Y6C2NS3 (C2/m) was studied in r2SCAN, where its maximum ρλ over the transport axes equals 39.1 ×10⁻¹⁶ Ω m². the thorium dioxide (111) [Fm-3m]/gallium phosphide (111)B [F-43m] interface, fit 2 was studied in r2SCAN+rVV10, where its work of separation per unit area equals 0.926 J/m^2, its minimum interfacial distance equals 1.83 Å and its interface dipole equals -0.666 eV. Within Boltzmann equation in r2SCAN, orthorhombic Al$_{2}$GeSe (No. 33) (temperature: 300) is found to have an average lattice thermal conductivity at 300 K (r2SCAN) of 18.87 W/(m·K), a lattice thermal conductivity along the least conductive direction at 300 K (BTE, r2SCAN) of 17.93 W/(m·K), a κ$_{L}$,max/κ$_{L}$,min at 300 K (r2SCAN, BTE) of 1.10, a mean relative phonon linewidth at 300 K (r2SCAN) of 0.7 % and a fraction of the phonon thermal conductivity carried by interband tunneling at 300 K (r2SCAN BTE) of 0.96 %. tetragonal Ca$_{2}$SnMg$_{2}$Se$_{5}$ (calcium tin magnesium selenide) (No. 107) was studied in r2SCAN, where its electron band mass equals 0.13 m0. Within r2SCAN, orthorhombic intermetallic Cu$_{3}$Ag (No. 65) is found to have a bare intraband plasma frequency ħω_p of 8.53 eV, a lowest principal unscreened plasma frequency of 8.43 eV, a localized surface plasmon resonance quality factor −ε$_{1}$/ε$_{2}$ at 633 nm of 1.7, an opaque-surface solar absorptance α$_{sol}$ of 18 %, a daylight transmission at 10 nm thickness of 43 % and a bandwidth of hyperbolic dispersion of 0.00 eV. Within r2SCAN, CaCuGa2 (R-3m) is found to have a ΔE$_{f}$ of -0.4 eV atom⁻¹. monoclinic HgZn$_{2}$Te$_{3}$ (mercury zinc telluride) (No. 9) was studied in r2SCAN+rVV10, where its bulk modulus equals 49 GPa. Cmc21 Si2N2O(110) on P-3m1 La2O2S(0001) was studied in r2SCAN+rVV10, where its work of separation per unit area equals 2.34 J/m^2, its minimum interfacial distance equals 1.64 Å and its interface dipole equals 2.19 eV. rhombohedral Zn$_{3}$In$_{2}$O$_{6}$ (zinc indium oxide) (No. 160) was studied in r2SCAN with spin–orbit coupling, where its VB spin splitting equals 0.00 meV and its conduction-electron spin splitting equals 0.00 meV. Within r2SCAN, orthorhombic Mg$_{3}$TiO$_{2}$(BO$_{3}$)$_{2}$ (No. 26) is found to have an energy separation between the two highest valence bands of 0.00 eV. Within B3LYP, GdIr2 (Fd-3m) is found to have a ΔE$_{f}$ of -0.9 eV atom⁻¹. Experimentally, GdIr2 (Fd-3m) has a formation enthalpy of -210 kJ/mol (powder, direct synthesis calorimetry). monoclinic ScZrMnSi$_{2}$ (scandium zirconium manganese silicide) (No. 12) was studied in r2SCAN, where its Sc 3d contribution to N(E$_{F}$) in states per eV per Sc atom equals 0.42, its Zr 4d contribution to N(E$_{F}$) in states per eV per Zr atom equals 0.65, its Mn 3d contribution to N(E$_{F}$) in states per eV per Mn atom equals 0.48 and its Si 3p contribution to N(E$_{F}$) in states per eV per Si atom equals 0.086. Antimony on the selenium site (Sb$_{\mathrm{Se}}$) in monoclinic PdSe$_{2}$ (palladium diselenide) (No. 14) (growth conditions giving the lowest defect formation energy) was studied in r2SCAN+rVV10 with HSE06 band edges (remark: further charges may be stable), where its formation energy (E$_{F}$ = E$_{g}$/2) equals 0.91 eV. monoclinic C$_{14}$H$_{16}$N$_{2}$O$_{3}$S (No. 7) was studied in r2SCAN+rVV10, where its mean atomic volume equals 9 Å3/atom. P21/m TaS3(10-1) on P63mc CdS(11-20) was studied in r2SCAN+rVV10 (remark: this method failed a lab check: work of separation), where its work of separation per unit area equals 0.29 J/m^2. monoclinic Cu$_{2}$ZnSiTeSe$_{3}$ (No. 8) was studied in HSE06, where its computed E$_{gap}$ equals 1.3 eV. hexagonal intermetallic Y$_{5}$Pb$_{3}$ (No. 193) was studied in r2SCAN+rVV10 (remark: the magnetic order is undecided), where its net magnetization equals 0.0 μB/atom. rhombohedral MgSi(BO$_{3}$)F$_{3}$ (No. 146) was studied in r2SCAN+rVV10, where its mass density equals 3.50 g cm⁻³, its energy above the convex hull of competing phases equals 83 meV per atom and its crystal binding energy relative to isolated atoms equals 5.86 eV atom⁻¹. trigonal NaCaAlTeO$_{6}$ (No. 149) was studied in r2SCAN+U, scaled to measurement, where its Mn²⁺ luminescence energy from r2SCAN+U equals 2.41 eV. monoclinic intermetallic Ag$_{5}$Au$_{7}$ (No. 12) was studied in r2SCAN, where its Ag 4d contribution to N(E$_{F}$) in states per eV per Ag atom equals 0.043 and its Au 5d contribution to N(E$_{F}$) in states per eV per Au atom equals 0.071. orthorhombic Ga$_{4}$GeO$_{7}$ (No. 31) was studied in DD-r2SCANH with spin-orbit coupling, where its bandgap difference (lowest direct − fundamental, DD-r2SCANH) equals 0.24 eV. monoclinic zirconium(IV) oxide (No. 14) was studied in r2SCAN, where its rms displacement of Zr along the a axis at 298 K equals 0.056 Å, its RMS atomic displacement (Zr, b axis, 298 K) equals 0.054 Å, its rms thermal displacement of Zr atoms parallel to c at 298 K equals 0.055 Å, its rms displacement of O along the a axis at 298 K equals 0.072 Å, its RMS atomic displacement (O, b axis, 298 K) equals 0.075 Å and its rms thermal displacement of O atoms parallel to c at 298 K equals 0.074 Å. CsBe4Sb3 (P4/mmm) was studied in PBEsol, where its density of states within about 0.2 eV of the Fermi energy equals 0.052 states/eV per atom, its Hill shear modulus equals 19.81 GPa, its Young's modulus E in the Hill approximation equals 50.47 GPa, its C11 equals 85.32 GPa, its C12 equals 15.42 GPa and its C13 equals 21.31 GPa. orthorhombic K$_{2}$Pd$_{3}$Se$_{4}$ (potassium palladium selenide) (No. 70) was studied in r2SCAN+rVV10 shifted to the HSE06 gap, where its computed offset of the absorption onset above the band gap equals 0.22 eV, its threshold energy for direct absorption of 10 per micrometer equals 1.96 eV, its absorption coefficient at 589 nm from direct transitions equals 13 per μm and its maximum theoretical PV efficiency for a 0.5-micrometer-thick absorber (direct absorption only) equals 25.0 %. monoclinic La$_{6}$GeP$_{2}$Se$_{3}$ (No. 12) was studied in r2SCAN+rVV10, where its absorptive part of the interband relative permittivity at 0.5 eV equals 2.3, its absorptive part of the interband relative permittivity at 0.75 eV equals 1.5, its absorptive part of the interband relative permittivity at 1 eV equals 2.0, its absorptive part of the interband relative permittivity at 1.25 eV equals 4.1, its absorptive part of the interband relative permittivity at 1.5 eV equals 5.0 and its absorptive part of the interband relative permittivity at 2 eV equals 3.8. Within r2SCAN, monoclinic CrCoP$_{2}$ (chromium cobalt phosphide) (No. 11) is found to have an EFG tensor eigenvalue V$_{zz}$ for Cr of -2.28 ×10²¹ V/m², a (V$_{xx}$ − V$_{yy}$)/V$_{zz}$ at the Cr site of 0.18, an absolute value of the nuclear quadrupole coupling constant of chromium of 8.28 MHz, a frequency of the uppermost Cr NQR line of 4.16 MHz, an EFG tensor eigenvalue V$_{zz}$ for Co of 1.17 ×10²¹ V/m² and a (V$_{xx}$ − V$_{yy}$)/V$_{zz}$ at the Co site of 0.15. Within r2SCAN+rVV10, orthorhombic LaYSe$_{3}$ (lanthanum yttrium selenide) (No. 59) is found to have a hole effective mass along the b axis of 0.20 m0, a hole effective mass along [100] of 3.4 m0 and an effective mass of holes in the c direction of 5.9 m0. Within MPB, on r2SCAN+rVV10 with the gap of HSE06, trigonal PtHfS$_{4}$ (platinum hafnium sulfide) (No. 164) is found to have a minimum pitch between two waveguides at 1310 nm of 879 nm. Within HSE06 with spin–orbit coupling, hole carriers in wurtzite copper monoiodide (No. 186) is found to have a 300 K Seebeck coefficient when doped to 1e+18 carriers per cubic centimeter of 459 uV/K, a 300 K Seebeck coefficient when doped to 1e+19 carriers per cubic centimeter of 271 uV/K, a 300 K Seebeck coefficient when doped to 1e+20 carriers per cubic centimeter of 127 uV/K and a 300 K Seebeck coefficient when doped to 1e+21 carriers per cubic centimeter of 35 uV/K. trigonal KP$_{3}$O$_{8}$ (No. 147) was studied in r2SCAN shifted to the HSE06 gap, where its refractive index at 589 nm (E ⊥ c) equals 1.59 and its refractive index for 589 nm light polarised parallel to the c-axis equals 1.62. Within r2SCAN+rVV10, monoclinic Cs$_{2}$Mg$_{2}$Te$_{2}$Se (No. 12) is found to have a mean atomic volume of 37 Å3/atom. Zn₄KAsP₂ (R3̄m) (at a temperature of 300 K) was studied in r2SCAN, where its wavenumber below which modes carry 50% of the heat in a polycrystal with 100 nm grains equals 67 cm^-1 and its wavenumber below which modes carry 90% of the heat in a polycrystal with 100 nm grains equals 153 cm^-1.